## Ga1 Li1 O2 in No. 122
r2SCAN, Reuss's bound at 300 K results
Reuss bulk modulus at 300 K by r2SCAN: 90.5 GPa

## Ti4GaC2 in Cmcm
r2SCAN, Reuss's bound at 300 K results
Reuss bulk modulus at 300 K by r2SCAN: 171.6 GPa

## B1 O3 Y1 in No. 167
r2SCAN, Reuss's bound at 300 K results
Reuss bulk modulus at 300 K by r2SCAN: 139.3 GPa
experiment: B1 O3 Y1 (monoclinic pseudo-vaterite, C2/c): bulk modulus = 164 GPa (high-pressure powder XRD)